First-principles data

We ran r²SCAN on tetragonal LaNiIn<sub>3</sub> in I4mm and found that its ⟨q<sub>Bader</sub>⟩(La) is 1.46 e, its ⟨q<sub>Bader</sub>⟩(Ni) is -0.67 e and its ⟨q<sub>Bader</sub>⟩(In) is -0.26 e.
We ran HSE on rhombohedral La<sub>2</sub>NiTiO<sub>6</sub> in R-3 (remark: not the ground state) and found that its largest single-site spin moment (m<sub>max</sub>) is 1.734 Bohr magnetons. In the lab, La2NiTiO6 (P21/c) shows an ordered moment of 2.05 μB (for Ni, 1.5 K, neutron powder diffraction).
We ran r²SCAN on HfO2 in Pnma and found that its E<sub>form</sub> is -3.77 eV per atom. When HfO2 (phase not stated) is measured, the formation enthalpy is -3.8469 eV/atom (298 K).
We ran r²SCAN+U+rVV10 on rhombohedral Rb<sub>3</sub>CrBr<sub>6</sub> in R-3c and found that its volume per atom is 35.0 Å^3/atom.
We ran HSE on tetragonal Ti<sub>2</sub>Ag in I4/mmm (+1.5% uniaxial strain along [100], other dimensions held) and found that its calculated band gap is 0.00 eV.
We ran r²SCAN on orthorhombic VFeCu in Cmcm and found that its E<sub>form</sub> is 0.05 eV per atom.
We ran r²SCAN on orthorhombic CdSiN<sub>2</sub> in Pna2<sub>1</sub> (at 300 K) and found that its heat-carrier mean free path (median) is 420 nm, its median group velocity v<sub>g</sub> of the heat carriers is 3.7 km/s and its median lifetime of the phonons responsible for heat conduction is 100 ps.
We ran HSE on tetragonal ordered Sr<sub>0.5</sub>Ca<sub>0.5</sub>CrO<sub>4</sub> in I-4m2 and found that its calculated band gap is 3.79 eV.